Computed values

* SrRh₂B₂ (space group No. 70): r2SCAN V/N 15 Å3/atom; vs lab value: volume = 15.02 Å³/atom (diffraction)
* Ca₂Ag₇ (space group No. 63): r2SCAN theoretical density 7.53 g/cm3, energy relative to competing phases -23 meV per atom, cohesive energy 2.91 eV atom⁻¹, D(EF) 0.34 per eV per atom
* Ca₃NSb (space group No. 221), +3.6% [001] uniaxial strain: PBE+D3 energy relative to the unstrained structure 10.56 meV per atom, σ (uniaxial, tension positive) 3.973 GPa
* wurtzite CdSe: LDA V/N 27 Å3/atom; vs lab value: volume = 28.05 Å³/atom (diffraction)
* BaGeO₃ (space group No. 148): vdW-DF3-opt2 E_form -2.3 eV atom⁻¹
* CsRhO₂ (space group No. 12): r2SCAN theoretical density 4.75 g/cm3, energy relative to competing phases -32 meV per atom, cohesive energy 4.07 eV atom⁻¹
* rutile-type SiO₂: GW (G0W0 from PBE) theoretical minimum vertical band gap 8.195 eV; vs lab value: optical gap = 8.75 eV (single crystal, 290 K, optical absorption threshold)
* B2 AuZn (space group Pm-3m), -0.5% uniaxial strain along [111]: PBE wavenumber of the lowest-lying optical phonon at the Brillouin zone centre (negative if imaginary) 142.2 cm-1
* YMgCu₄ (space group No. 216): r2SCAN width of the hyperbolic energy window 0.00 eV, chroma in the L*a*b* color space 11, perceptual lightness L* 82, a* value 5, colour coordinate b* 10, plasma energy (minimum over polarisation directions) 4.64 eV
* C (space group Fd-3m), -0.8% uniaxial strain along [001]: PBEsol (remark: without LO-TO splitting) maximum zone-center phonon frequency (no LO-TO splitting) 1322 cm-1; vs lab value: unstrained C (diamond, Fd-3m): highest zone-centre phonon = 1332.3 cm⁻¹ (Raman)
* GaB₂P₃O₁₂ (space group No. 82): r2SCAN net spin moment 0.0 Bohr magnetons per atom
* MgSb2 (space group I4/mcm): MACE-MPA-0 (machine-learned potential) wavenumber of the lowest-lying optical phonon at the Brillouin zone centre (negative if imaginary) -45.33 cm-1
* sudburyite (PdSb) (space group No. 194): PBEsol mean density of states in a window of roughly ±0.2 eV centred on EF 0.466 states/eV per atom, Fermi velocity averaged over the Fermi surface 7.599 10⁵ m/s, Hill shear modulus 34.51 GPa, Hill-averaged Young's modulus 94.62 GPa, C11 159.6 GPa, C12 114.4 GPa
* A15 Zr₃Hg, wavelength: 633, thickness: 10: PBEsol plasma energy (minimum over polarisation directions) 3.70 eV, second-largest principal plasma energy ħω_p as a fraction of the largest 1, R(633 nm) 70 %, quasi-static Q_LSPR (−ε1/ε2) at 633 nm 0.68, perceptual lightness L* 84, a* value 4
* ThOI (space group P4/nmm): r2SCAN+rVV10 theoretical density 8.42 g/cm3, energy relative to competing phases 157 meV per atom, cohesive energy 6.16 eV atom⁻¹, D(EF) 0.42 per eV per atom
* ordered Ba₀.₅Sr₀.₅NbO₃ (space group No. 225): PBEsol theoretical E_gap 0.0 eV
* Rb₄Au₃Br (space group No. 229), start: r²SCAN: derived from G0W0 from r2SCAN theoretical absolute offset of the G₀W₀ energy gap Eg from 2.3 eV 0.46 eV
* hcp Y (space group P63/mmc), +1.5% biaxial strain in the (0001) plane: AM05 mean density of states in a window of roughly ±0.2 eV centred on EF 1.893 states/eV per atom, Fermi velocity averaged over the Fermi surface 2.739 10⁵ m/s, energy relative to the unstrained structure 3.790 meV per atom, average in-plane normal stress (+ tensile, − compressive) 1.317 GPa
* LaCu₃Pt₂ (space group No. 191), +1.6% [11̄00] uniaxial strain: r2SCAN theoretical E_gap 0.0 eV
* LaAgBiSb (space group No. 129): r2SCAN compression modulus 60 GPa
* Li₂HgI₄ (space group No. 115): r2SCAN with spin-orbit coupling r²SCAN single-axis weight of the spin polarisation at the bottom of the conduction band 50 %, r2SCAN spin splitting at the conduction band minimum 23 meV, r²SCAN spin-splitting energy ΔE at the VBM 23 meV, linear spin-splitting coefficient at the conduction band minimum (r2SCAN) 0.45 eV Å
* LiRu₂B₂ (space group No. 141): r2SCAN net spin moment 0.0 Bohr magnetons per atom
* SrMn2O4 (space group I41/a): r2SCAN+U+rVV10 V/N 12 Å3/atom
* CsPdPtSe₃ (space group No. 12): HSE06 theoretical E_gap 1.8 eV